Q: What does r2SCAN give for La8Ge5Te (I-4)?
A: The avg. Bader charge (La) is 1.35 e, the avg. Bader charge (Ge) is -1.88 e and the avg. Bader charge (Te) is -1.42 e.

Q: What does r2SCAN give for MgGa6Al5 (C2/m)?
A: The hyperbolic window width is 0.00 eV and the average interband dielectric loss factor ε″ over the 800–2500 nm band is 90.

Task: estimate the r2SCAN+rVV10 result for Ca2PI (R-3m).
Answer: specific heat at constant volume at 298 K 0.394 J/(g K)

Task: estimate the r2SCAN result for diindium trioxide (P63/mmc).
Answer: valence-band hole effective mass within the ab plane 3.5 mₑ and hole eff. mass (c direction) 4.9 mₑ

Q: What does r2SCAN give for the (100) surface of Sr2Pd2Al (Fdd2) (ending in half a plane of Al over Sr)?
A: The half the trace of the surface stress tensor (tensile positive) is 0.9 N/m.

Q: What does r2SCAN+rVV10 give for AgZn2InTe4 (I-42m) (at 300 kelvin)?
A: The κ_L along a in a single 100 nm grain is 2.0 W/mK, the b-axis lattice thermal conductivity of a single 100 nm grain is 2.0 W/mK and the c-axis lattice thermal conductivity of a single 100 nm grain is 1.6 W/mK.

Q: What does MACE-MPA-0 (machine-learned potential) give for K5AuO2Se (P4/mmm)?
A: The modulus of rigidity (Hill average) is 11.44 GPa, the Hill Young's modulus E_H is 29.43 GPa, the elastic stiffness c11 is 39.15 GPa, the elastic stiffness c12 is 7.58 GPa, the elastic stiffness c13 is 13.46 GPa and the elastic stiffness c33 is 67.97 GPa.

Task: estimate the r2SCAN+rVV10 result for Fm-3m Au(110) on Pnma Sr3SiO(100).
Answer: shortest film–substrate distance 2.36 Å and interface dipole 2.91 eV

Q: What does DD-RSH-CAM give for the S(P) defect in In4AsP3 (P-43m) (remark: further charges may be stable)?
A: The trap level E_t − E_v (0/+1) is 1.18 eV and the trap depth E_c − E_t (0/+1) is 0.00 eV.

Task: estimate the r2SCAN result for VMo2B2 (P4/mbm).
Answer: V 3d contribution to N(E_F) in states per eV per V atom 1.20, Mo 4d contribution to N(E_F) in states per eV per Mo atom 0.50 and B 2p contribution to N(E_F) in states per eV per B atom 0.088

Task: estimate the SevenNet-0 (machine-learned potential) result for WInO4 (P21/c) (-2.4% uniaxial strain parallel to [100]).
Answer: elastic strain energy 1.464 meV per atom and σ_uniaxial (tensile > 0) -1.490 GPa

Task: estimate the PBEsol result for La2InGaO6 (P21/c).
Answer: average volume per atom 12.9 Å^3/atom

Task: estimate the r2SCAN+U result for NaBiCoF6 (P-31c).
Answer: average Bader volume per Na atom 7.7 Å³, average Bader volume per Bi atom 17.8 Å³, average Bader volume per Co atom 9.2 Å³ and average Bader volume per F atom 15.5 Å³

Q: What does r2SCAN give for the (010) NaBeB3O6 surface (Pna21) (O termination above Be)?
A: The position of filled surface states above the valence band edge is 0.91 eV and the half the trace of the surface stress tensor (tensile positive) is -1.2 N/m.

Q: What does HSE06 give for Li6SbH2I (Fm-3m)?
A: The theoretical bandgap is 2.33 eV.

Q: What does r2SCAN+rVV10 give for C21H14O2S (P21)?
A: The average volume per atom is 10.0 Å^3/atom.

Task: estimate the HSE06+SOC result for electrons in Ag2Al2Te3S (C2).
Answer: peak τ-scaled power factor σS²/τ at 300 K 1.7 ×10¹⁰ W/(m K² s), peak τ-scaled power factor σS²/τ at 600 K 6.2 ×10¹⁰ W/(m K² s) and peak τ-scaled power factor σS²/τ at 900 K 16 ×10¹⁰ W/(m K² s)

Task: estimate the r2SCAN result for LaCuTa2O7Br (P4/mmm).
Answer: Cu spin moment magnitude (with SOC) 0.55 Bohr magnetons

Q: What does HSE06 give for the Y(i) defect in CaFe2O4-type strontium yttrate?
A: The trap level E_t − E_v (+2/+3) is 4.54 eV and the trap depth E_c − E_t (+2/+3) is 0.80 eV.

Q: What does r2SCAN give for Sc2RuGa8 (P4/mmm) (remark: metallic, and in good metals electrons carry most of the heat)?
A: The K/G is 1.83, the longitudinal speed of sound is 4.94 km s⁻¹, the transverse acoustic velocity is 2.78 km s⁻¹, the mean sound velocity v_m is 3.09 km s⁻¹, the Debye temperature θ_D is 359 K and the minimum lattice thermal conductivity κ_min is 0.89 W/mK.

Q: What does HSE06 give for defect chalcopyrite mercury selenogallate?
A: The theoretical bandgap is 1.90 eV.
As measured, it has a band gap of 1.95 eV (300 K, unpolarized, optical absorption).

Task: estimate the MS-PBEl result for tellurium (Pm-3m) (under 1.5 GPa pressure).
Answer: average volume per atom 30.9 Å^3/atom
As measured, Te (P3121) at ambient pressure has a volume of 34.00 Å³/atom (diffraction).

Q: What does r2SCAN give for LaAg2Al4Si (P4/nmm)?
A: The worst-axis resistivity scaling figure of merit ρ_0 × λ is 41.7 ×10⁻¹⁶ Ω m².

Task: estimate the r2SCAN result for CdGa4As4Se (R3m).
Answer: electron effective mass in the ab plane 0.054 mₑ and electron mass parallel to the c-axis 0.065 mₑ